Calculated properties

Calculations on NiP2O6 (C2/c, no. 15) with r2SCAN+U yield a calculated Eg of 4.78 eV.
Calculations on Ti3Ir2ZnGaAl2 (Amm2, no. 38) with r²SCAN yield an average volume per atom of 15.1 Å3/atom.
Calculations on SrAg3Al (Cmcm) with r²SCAN (remark: elastically unstable) yield a C11 of 74.9 GPa, a C12 of 55.2 GPa, a C13 of 45.3 GPa, a C22 of 106 GPa, a C23 of 44.2 GPa and a C33 of 90.1 GPa.
With r²SCAN, we obtain for Tm6Zn23 intermetallic (Fm-3m, no. 225) a one-dimensional r.m.s. amplitude of vibration of thulium atoms at 298 K of 0.083 Å and a one-dimensional r.m.s. amplitude of vibration of zinc atoms at 298 K of 0.093 Å.
With r²SCAN, we obtain for a dilute Se dopant in hafnium zinc nitride (Hf3Zn3N) (Fd-3m, no. 227) (remark: it replaces Zn) a heat of solution ΔH_sol at the solubility limit of 1.94 eV and a ΔV of 6.1 Å³ per solute atom.
With r2SCAN+U, we obtain for rock-salt MnO (Fm-3m) a shortest Mn–O bond length of 2.22 Å.
With PBEsol+D3(BJ), we obtain for Br_{O} (site 3 of 3) in strontium tin oxide (Sr2SnO4) (P4_2/ncm, no. 138) (site fraction 1/16) (remark: doubtful: it includes the strain energy of another functional's geometry) a substitution energy E_sub of 3.36 eV.
With r²SCAN, we obtain for RbAlF4 (Pmmn) an average Rb Bader charge of 0.92 e, an average Al Bader charge of 2.65 e and an average F Bader charge of -0.89 e.
Calculations on AlB2-type HfB2 (P6/mmm, no. 191) with r2SCAN+D3 yield a K0 of 262 GPa. Experiment gives it a bulk modulus of 222 GPa.
With PET-OMAD-S (machine-learned potential), we obtain for MgZn6Se5Te2 (R3m, no. 160) (-0.8% (0001) biaxial strain) an average volume per atom of 24.2 Å3/atom.
With r²SCAN, we obtain for lanthanum platinum germanide (LaPtGe) (I4_1md, no. 109) a K0 of 109 GPa. In experiments on it, the bulk modulus is 144 GPa (tetragonal, non-centrosymmetric ordered alpha-ThSi2 type, 300 K, high-pressure synchrotron powder XRD).
With r²SCAN, we obtain for sodium barium ruthenium oxide (NaBa4Ru3O12) (P6_3mc, no. 186) an electric field gradient Vzz at Na of -0.28 ×10²¹ V/m², a (Vxx − Vyy)/Vzz at the Na site of 0.00, a Na quadrupolar coupling constant CQ (absolute value) of 0.693 MHz and a maximum sodium nuclear quadrupole resonance (NQR) frequency of 0.347 MHz.